First-principles data

Compound & Symmetry & lab value & Method & K_0 [GPa] \\
\hline
Co5Ni7 & Cmmm & - & DFT-r2SCAN & 223 \\
KNaEuNbO5 & P4/nmm, No. 129 & - & DFT-r2SCAN & 83 \\
DyRh3Si2 & P6/mmm, No. 191 & - & DFT-r2SCAN & 193 \\
Cd2SiO4 & I4/mmm, No. 139 & Cd2SiO4 (Fddd): bulk modulus 119.2 GPa (single crystal, 298 K, single-crystal X-ray diffraction in a diamond-anvil cell to 9.51 GPa) & DFT-r2SCAN & 203 \\
CaMnCl6 & R-3, No. 148 & - & DFT-HSE06 & 21 \\
UO2(SeO3) & P21/m & - & r2SCAN+rVV10 & 35 \\
GeAs2Se4 & R-3m, No. 166 & - & r2SCAN+rVV10 & 44 \\
Nd2Co3Al9 & Cmcm & - & DFT-r2SCAN & 114 \\
ScAgCuAl & F-43m, No. 216 & - & DFT-PBEsol & 112 \\
SrCu2Si & P6_3/mmc, No. 194 & - & PET-MAD-S 1.6 (machine-learned potential) & 71 \\
LaCu2GeP & P4/nmm, No. 129 & - & DFT-r2SCAN & 109 \\
InN & F-43m & InN (wurtzite, P63mc): bulk modulus 125 GPa (X-ray diffraction) & SevenNet-0 (machine-learned potential) & 116 \\
Au & - & bulk modulus 173 GPa & PET-OMat, Reuss's bound at 300 K, on a structure that the potential relaxed and DFT didn't & 116 \\
RuIrGeSi & P4mm, No. 99 & - & DFT-PBEsol & 242 \\
Bi2Te3 & P-3m1, No. 164 & Bi2Te3 (R-3m): bulk modulus 37.4 GPa (at room temperature) & r2SCAN+rVV10 & 28 \\
Zr5TiIr6 & C2/m, No. 12 & - & DFT-r2SCAN & 204 \\
La2Ag4ZnAl3 & P-4m2 & - & DFT-r2SCAN & 80 \\
MgCu6Si2 & P4/mmm & - & DFT-r2SCAN & 126 \\
CH4O2N2 & P2_12_12_1, No. 19 & - & r2SCAN+D4 & 30 \\
Ti3CO & C2/c, No. 15 & - & DFT-r2SCAN & 187 \\
Ni2PtGa & P4/mmm & - & DFT-r2SCAN & 212 \\
Hf3Se4 & C2/m & - & DFT-r2SCAN & 86 \\
SrIrCu & Imma & - & DFT-r2SCAN & 104 \\
V15Rh & Pm-3m & - & DFT-r2SCAN & 183 \\
MgNiP2O7 & P-1, No. 2 & - & r2SCAN+U & 66 \\
Ti2P & P-62m & - & DFT-r2SCAN & 166 \\
CuAl5 & P4/mmm & - & DFT-r2SCAN & 103 \\
SmPd2Ga3 & P6/mmm, No. 191 & - & DFT-r2SCAN & 122 \\
Ba2YPaO6 & Fm-3m & - & DFT-r2SCAN & 128 \\
BiInSe3 & P21/m & - & PET-OMat-S (machine-learned potential) & 30 \\
Sr3YZn4 & P4/mmm & - & DFT-r2SCAN & 34 \\
Y24Cu7CoO48 & P-1, No. 2 & - & r2SCAN+U & 151 \\